| formula | space group | system | theory | remark | calculated band gap E_g [eV] | experiment |
|---|---|---|---|---|---|---|
| Cu4 Nb1 | No. 51 | - | DFT (r2SCAN) | - | 0.0 | - |
| Ag5 As1 O4 Se1 | No. 129 | - | hybrid DFT (HSE06) | - | 1.1 | - |
| Cs1 F3 V1 | No. 221 | - | hybrid DFT (HSE06) | - | 4.9 | - |
| MoP | P-6m2 | -1.5% biaxial strain in the (11-20) plane | PBEsol+DMFT | - | 0.0 | unstrained MoP (P-6m2): band gap 0 eV (a metal, no gap) |
| BaLaGe | P4/nmm | - | DFT (r2SCAN) | - | 0.0 | - |
| Ba2 S3 Y1 | No. 164 | (10-10) slab, 14.4 Å thick film | DFT (r2SCAN) | - | 0.0 | - |
| pentaniobium trisilicide | No. 140 | at a pressure of 8 GPa | PBEsol+DMFT | - | 0.0 | Nb5Si3 (I4/mcm) at ambient pressure: band gap 0 eV (metallic, no gap) |
| S10 Ti5 V1 | No. 2 | - | hybrid DFT (HSE06) | - | 0.2 | - |
| Na1 O6 Si2 Tb1 | No. 14 | - | DFT (r2SCAN) | 4f levels left out | 5.4 | - |
| C₁₇H₁₃F₃O₅S | No. 2 | - | TASK | - | 2.0 | - |
| Pt1 Se1 | No. 166 | - | hybrid DFT (HSE06) | - | 0.0 | - |
| Al2 Ga2 Mn3 | No. 12 | - | DFT (r2SCAN) | - | 0.0 | - |
| Ag2 Co3 O14 P4 | No. 2 | - | hybrid DFT (HSE06) | - | 3.6 | - |
| Ge1 In1 Pt1 | No. 166 | - | DFT (r2SCAN) | - | 0.0 | - |
| In1 La5 | No. 65 | - | DFT (r2SCAN) | - | 0.0 | - |
| C1 Ge3 Pb2 | No. 156 | cell parameters taken from Sn₂Ge₃C | DFT-PBEsol | - | 0.0 | - |